WC predicts that Zr₃NbAl₂C₂ [P3̄m1] (ordered P3̄m1 structure with 0% unlike-atom pairs) has a D(E) averaged from about 0.4 eV below to about 0.4 eV above EF of 0.427 states/eV per atom.
HSE predicts that Ti on Sr's site in Ruddlesden-Popper Sr2TiO4 [I4/mmm] (remark: further charges may be stable) has a (+2/+1) thermodynamic transition level above the valence band edge of 3.50 eV and a (+2/+1) thermodynamic transition level below the conduction band edge of 0.01 eV.
GGA-PBEsol gives CrTi₂NbN₄ [P2/m] an average volume per atom of 9.4 Å3/atom.
r2SCAN+rVV10 with HSE06 band edges gives F-43m BAs(110) on P3121 GeO2(10-11) a valence band offset Ev(BAs) − Ev(GeO₂) of 3.70 eV and a conduction band offset Ec(BAs) − Ec(GeO₂) of 0.03 eV.
r²SCAN gives Lu5Y11O24 [P1] a frequency of the strongest Raman-active phonon of 376 cm⁻¹, an area % of the strongest Raman peak of 21, a Raman efficiency (strongest line) of 40 ×10⁻⁹ per cm per sr, a total Raman efficiency S_tot of 190 ×10⁻⁹ per cm per sr and an average ion-clamped dielectric constant of 3.79.
r2SCAN+U predicts that a random alloy of Ni₁.₅Mg₀.₅GeO₄ [Fd3̄m] has an average volume per atom of 10.0 Å3/atom.
r2SCAN+D3(BJ) gives PbS (lead(II) sulfide) [Pm3̄m] (at a pressure of 3 GPa) an average volume per atom of 22.5 Å3/atom. Experimentally, PbS (Fm-3m) at ambient pressure has a volume of 26.15 Å³/atom (diffraction).
HSE predicts that CoAl2SO8 [Cmmm] has a density ρ of 4.529 g/cm^3, a ⟨dNN⟩ of 1.710 Å, an a-axis lattice constant of 5.864 Å, a lattice constant b of 6.229 Å, a lattice constant c of 5.479 Å and an average S-site bond length (6 nearest neighbors) of 1.658 Å.
r²SCAN gives ferroelectric barium monoaluminate (remark: signs depend on the cell's orientation) a r41 of -0.75 pm/V, a r51 of 0.36 pm/V, a r13 of 0.04 pm/V and a r33 of 0.00 pm/V.
r²SCAN gives AlCrS3 [Pnma] (at 300 K) a median vg of heat-carrying phonons along the direction of lowest κ of 2.4 km s⁻¹ and a median relaxation time of heat-carrying phonons along the lowest-κ direction of 86 ps.
r2SCAN with HSE06 band edges gives the Al_Mg defect in MgCd₇O₈ [P3m1] (in the growth limit that most favours this defect) (remark: Its formation energy is below zero at every Fermi level, so either the crystal takes up this defect in bulk, or a competing phase that would limit it isn't listed) a charge-state +1 formation energy (EF at the VB maximum) of -2.36 eV and a charge-state 0 formation energy (EF at the VB maximum) of -0.92 eV.
r²SCAN predicts that C36 TiCr₂ has a hyperbolic bandwidth of 0.00 eV and an absorptive part ε2 of the interband dielectric function averaged from 800 to 2500 nm of 53.
r²SCAN predicts that ZrVSn [I4/mmm] has an interband ε2 at 0.5 eV of 24, an interband ε2 at 0.75 eV of 29, an interband ε2 at 1 eV of 30, an interband ε2 at 1.25 eV of 24, an interband ε2 at 1.5 eV of 21 and an interband ε2 at 2 eV of 21.
r²SCAN gives KHfON [Pca2₁] an average volume per atom of 18.7 Å3/atom.
r2SCAN+rVV10 gives RaPbBr4 [P4/mmm] a Pb 6s PDOS per atom integrated over occupied states of 2.0, a centroid of the occupied Pb 6s PDOS (E_VBM = 0) of -6.42 eV, a Pb 6p PDOS per atom integrated over occupied states of 1.3, a Br 4p PDOS per atom integrated over occupied states of 5.6 and a centroid of the occupied Br 4p PDOS (E_VBM = 0) of -1.14 eV.
r²SCAN predicts that Zr₂MoB₂ [P4/mbm] has a perceptual lightness L* of 73, a CIELAB a* of 2, a color parameter b* of -4 and a metric chroma C*ab of 5.